Computed values

We ran r2SCAN on the B2 TiCo (111) surface (a half layer of Ti termination above Co) and found that its displacement of surface titanium atoms away from the middle of the slab is -0.13 Å.

We ran r2SCAN on Al_i in Hf5 N1 Si3 (P6_3/mcm, hexagonal) and found that its voltage on addition of one Al atom is -1.57 V, its effective volume of one added aluminum atom is 20.3 Å^3 and its total magnetic moment of the cell with one extra Al atom relative to the pristine cell is 0.00 Bohr magnetons.

When Nb1 Te3 (Cmcm, orthorhombic) is calculated with r²SCAN+rVV10, the average QTAIM atomic volume of Nb is 14.8 Å^3 and the average QTAIM atomic volume of Te is 30.8 Å^3.

We ran r2SCAN on Ba2 In1 Si3 Zn4 (P-4m2, tetragonal) and found that its average volume per atom is 22 Å^3/atom.

We ran r2SCAN on fresnoite-type K2V3O8 and found that its theoretical density is 2.88 g/cc and its atomization energy per atom is 5.54 eV per atom.

We ran r2SCAN on Au8 Pt1 Zn2 (C2/m, monoclinic) and found that its real part of the dielectric function at 633 nm is -11 and its optical dielectric constant (imaginary part, 633 nm) is 10.

When monoclinic HfZrO4 (001) [ferroelectric hafnia (100)] with a rhombohedral Y2C (10-14) overlayer is calculated with r²SCAN+rVV10 (remark: this method failed a lab check: work of separation), the work of separation W_sep is 2.31 J m-2.

When B2 Mg1 Ni3 (P6_422, hexagonal) is calculated with r²SCAN with spin–orbit coupling (remark: The undoped crystal's own electrons and holes change the coefficient by 10 μV/K or more up to 10²¹ per cm³ at 300 K, up to 10²¹ at 600 K and up to 10²¹ at 900 K, and the second set's often at heavier doping and lower temperature too. Those values hang on the overlap, and on giving electrons and holes the same relaxation time. r2SCAN can close a real gap), the ni at 300 K is 9e+20 cm^-3, the ni at 600 K is 1.2e+21 cm^-3 and the ni at 900 K is 1.7e+21 cm^-3.

When Ca3 O7 Ti2 (Cmc2_1, orthorhombic) is calculated with DD-r²SCANH, the computed Eg is 4.7 eV. In the lab, Ca3 O7 Ti2 (Cmc21) shows a band gap of 3.94 eV (single crystal, 300 K, optical absorption).

We ran HSE06 on niobium monosulfide (NbS) (Cm, monoclinic) and found that its computed Eg is 0.0 eV.

When L10 TaIr is calculated with r2SCAN, the bulk modulus K is 296 GPa.

We ran r2SCAN on YPt2NiB (P4/mmm) and found that its minimum optical phonon frequency ω_min at the Γ point (imaginary modes negative) is -91.10 cm^-1.

When cubic Xe (100) covered by cubic ScPdSb (110), lattice match 2 is calculated with r²SCAN+rVV10 with HSE06 band edges, the valence band offset (film relative to the substrate) is 5.12 eV and the conduction band offset (film relative to the substrate) is -1.45 eV.

When Mn_V in Ca1 O5 V2 (Pmmn, orthorhombic) (1 in 8) is calculated with DD-RSH-CAM, the computed energy separation between the highest filled and lowest empty states is 3.392 eV, the M_tot per cell is 2 Bohr magnetons and the largest local spin magnetic moment μ_spin is 2.951 Bohr magnetons.

When the Bi1 N1 O1 Th2 (100) surface (I-4m2, tetragonal) (4.1 Å film) is calculated with r2SCAN (remark: doubtful: it includes the strain energy of another functional's geometry), the surface energy per unit area is 1.1 J m-2.

When Ba2 Hf1 La1 O6 (C2/m, monoclinic) is calculated with r2SCAN, the magnitude of the spin contribution to the oxygen magnetic moment in the presence of SOC is 0.16 Bohr magnetons and the total spin moment (SOC included) is 0.97 μB per formula unit.

We ran r2SCAN on Hf3 N4 Ta1 (Pmm2, orthorhombic) (+0.75% uniaxial strain along [100]) and found that its average volume per atom is 11 Å^3/atom.

We ran r2SCAN on SrNi2S4 (P21/m) and found that its average net Bader charge per Sr atom is 1.56 e, its average net Bader charge per Ni atom is 0.53 e and its average net Bader charge per S atom is -0.66 e.

When C4 Hf2 Ta1 V1 (R-3m, rhombohedral) is calculated with PBEsol, the bulk modulus K is 287 GPa.

We ran r²SCAN shifted to the HSE06 gap on silver tetrachloropalladate (Ag2PdCl4) (Cmce, orthorhombic) and found that its computed absorption onset relative to the band gap is 0.22 eV, its photon energy at which the direct absorption coefficient reaches 10 μm⁻¹ is 3.10 eV, its absorption coefficient at 589 nm from direct transitions is 0.00 per μm and its ideal solar cell efficiency η (thickness L = 0.5 μm, direct absorption) is 10.7 %.

We ran HISS on Ga3 S1 Se5 Tl3 (Cm, monoclinic) and found that its computed Eg is 1.0 eV.

We ran HSE06 with spin–orbit coupling on valence-band holes in D022 tantalum trialuminide (I4/mmm, tetragonal) and found that its 600 K Seebeck coefficient when doped to 1e+18 carriers per cubic centimeter is -6 μV/K, its 600 K Seebeck coefficient when doped to 1e+19 carriers per cubic centimeter is -6 μV/K, its 600 K Seebeck coefficient when doped to 1e+20 carriers per cubic centimeter is -1 μV/K and its 600 K Seebeck coefficient when doped to 1e+21 carriers per cubic centimeter is 47 μV/K.

We ran HSE06 on F9 Mg1 Mn2 Rb3 (P-3m1, trigonal) and found that its computed direct gap Eg^dir is 5.92 eV.

When BaGeN (C2/m) is calculated with r2SCAN, the EFG Vzz (Ba) is -7.82 ×10²¹ V/m², the electric field gradient asymmetry η at the barium nucleus is 0.35, the absolute value of eQV_zz/h at the barium nucleus is 44.6 MHz, the highest zero-field quadrupole resonance frequency of the Ba nuclei is 22.7 MHz, the EFG Vzz (Ge) is -8.09 ×10²¹ V/m² and the electric field gradient asymmetry η at the germanium nucleus is 0.16.